DFT results

Fe3Co2Ga3 (R3m) by r2SCAN => largest atomic magnetic moment 2.93 μB, saturation magnetisation μ_0M_s 1.189 T, absolute value of the spin polarization at EF 41 %, E(lowest non-FM order) − E(FM) 12 meV per magnetic atom
GdGaSn2 (P4/mmm) by r2SCAN => largest atomic magnetic moment 7.13 μB, saturation magnetisation μ_0M_s 0.00 T, absolute value of the spin polarization at EF 0.00 %, E(lowest non-FM order) − E(FM) -24 meV per magnetic atom
CrVO4-type iron vanadate by HSE06 => largest atomic magnetic moment 4.04 μB, saturation magnetisation μ_0M_s 0.00 T, E(lowest non-FM order) − E(FM) -19 meV per magnetic atom [expt.: FeVO4 (P-1): ordered moment 4.51 μB (for Fe, the largest of three sites, along the ellipse's major axis, at 2 K, by neutron diffraction)]
intermetallic Mn5Ga6 (C2/m) by r2SCAN => largest atomic magnetic moment 3.54 μB, saturation magnetisation μ_0M_s 0.00 T, absolute value of the spin polarization at EF 0.00 %
sodium manganese telluride (NaMn2Te3) (P63/mmc) by r2SCAN (remark: the magnetic order is undecided) => largest atomic magnetic moment 4.34 μB, saturation magnetisation μ_0M_s 0.66 T, absolute value of the spin polarization at EF 100 %, E(lowest non-FM order) − E(FM) 3 meV per magnetic atom
Ta4WFe (P4/mmm) by r2SCAN => largest atomic magnetic moment 1.65 μB, saturation magnetisation μ_0M_s 0.00 T, absolute value of the spin polarization at EF 0.00 %, E(lowest non-FM order) − E(FM) -6.4 meV per magnetic atom
potassium chromium oxide (K2CrO3) (Cmc21) by r2SCAN (remark: the magnetic order is undecided) => largest atomic magnetic moment 1.49 μB, saturation magnetisation μ_0M_s 0.21 T, E(lowest non-FM order) − E(FM) 0.0 meV per magnetic atom
sodium strontium nickel oxide (NaSr2Ni2O6) (C2/c) by r2SCAN+U => largest atomic magnetic moment 1.95 μB, saturation magnetisation μ_0M_s 0.00 T, E(lowest non-FM order) − E(FM) -6 meV per magnetic atom
manganese gold oxide (Mn2Au2O5) (R-3m) by r2SCAN+U (remark: the magnetic order is undecided) => largest atomic magnetic moment 2.75 μB, saturation magnetisation μ_0M_s 0.53 T, absolute value of the spin polarization at EF 66 %, E(lowest non-FM order) − E(FM) 1 meV per magnetic atom
intermetallic Hf2RuAl3 (P63/mmc) by r2SCAN (remark: the magnetic order is undecided) => largest atomic magnetic moment 0.13 μB, saturation magnetisation μ_0M_s 0.05 T, absolute value of the spin polarization at EF 28 %, E(lowest non-FM order) − E(FM) 3 meV per magnetic atom
scandium antimonide (Sc5Sb2) (Cmcm) by r2SCAN+rVV10 (remark: the magnetic order is undecided) => largest atomic magnetic moment 0.30 μB, saturation magnetisation μ_0M_s 0.03 T, absolute value of the spin polarization at EF 12 %, E(lowest non-FM order) − E(FM) -1 meV per magnetic atom
Mn3Pd (P-4m2) by r2SCAN => largest atomic magnetic moment 3.97 μB, saturation magnetisation μ_0M_s 0.00 T, absolute value of the spin polarization at EF 0.00 %, E(lowest non-FM order) − E(FM) -214.3 meV per magnetic atom